Q: What does r²SCAN give for Ba6IrPdAu2 (space group R3, rhombohedral)?
A: The elastic constant (C15) is -0.6 GPa.

Q: What does r2SCAN+D3(BJ) give for Ga3B2As4Sb (space group R3m)?
A: The calculated smallest direct gap is 0.219 eV.

Q: What does r2SCAN+rVV10 give for CdSiSb2 (space group I-42d) (at 300 K)?
A: The median free path (heat carriers) is 170 nm, the median speed (heat carriers) is 1.9 km/s and the median lifetime (heat carriers) is 77 ps.

Task: estimate the r²SCAN result for Cs3La3PuO8 (space group R-3m, rhombohedral).
Answer: energy above hull 19 meV/atom, cohesive energy 5.59 eV/atom, density 5.97 g/cm³ and formation energy with spin-orbit coupling -2.944 eV/atom

Task: estimate the r²SCAN result for ScHfGe2 (space group Amm2, orthorhombic).
Answer: mean Bader basin volume (Sc) 11.3 Å³, mean Bader basin volume (Hf) 15.9 Å³ and mean Bader basin volume (Ge) 23.4 Å³

Task: estimate the r²SCAN result for Y3Pd2Ge3 (space group Cmcm).
Answer: volume 20.4 Å³ per atom

Q: What does r2SCAN+rVV10 give for Sc4Ru3Ga (space group R-3m, rhombohedral)?
A: The bulk modulus is 139 GPa.

Q: What does r2SCAN+rVV10 give for KSbS2 (space group C2/c)?
A: The lowest optical vibration at Γ is 52 cm⁻¹, the highest vibration at Γ, with the longitudinal shift is 346 cm⁻¹ and the mean frequency of the polar vibrations is 108 cm⁻¹.

Q: What does r²SCAN give for SrCe2O4 (space group Cc, monoclinic)?
A: The calculated band gap is 0.73 eV.

Task: estimate the r2SCAN+D3(BJ) result for a neutral In vacancy (site 3 of 3) in a sheet of In7GaSe8 (32-atom cell) (remark: doubtful).
Answer: work function 5.92 eV

Q: What does r2SCAN+D3(BJ) give for 2H-TaS2 (space group P63/mmc, hexagonal) (+1.5% [1-100] uniaxial strain)?
A: The volume is 19.4 Å³ per atom.
Experiment gives unstrained TaS2 (P63/mmc) a volume of 19.18 Å³/atom (diffraction).

Q: What does r2SCAN+SOC give for B1 LuN (remark: The undoped crystal's own electrons and holes change the coefficient by 10 μV/K or more up to 10¹⁹ per cm³ at 300 K, up to 10²⁰ at 600 K and up to 10²⁰ at 900 K, and the second set's often at heavier doping and lower temperature too. Those values, of which some even have their sign reversed, hang on the gap, and on giving electrons and holes the same relaxation time. r2SCAN usually makes a gap too narrow)?
A: The undoped conductivity over relaxation time (300 K) is 0.15 ×10¹⁸ per Ω m s, the undoped conductivity over relaxation time (600 K) is 1.9 ×10¹⁸ per Ω m s and the undoped conductivity over relaxation time (900 K) is 5.4 ×10¹⁸ per Ω m s.